Simulation summary

crystal & symmetry & case & functional & result & expt. \\
\hline
cubic BN (boron nitride) & F-43m & at 8 GPa & GGA-PBEsol & bulk modulus 415 GPa & BN (cubic, F-43m) at ambient pressure: bulk modulus = 400 GPa \\
SbSeI & Pnma & - & rev-vdW-DF2 & volume 31.9 Å³/atom & volume = 31.15 Å³/atom (diffraction) \\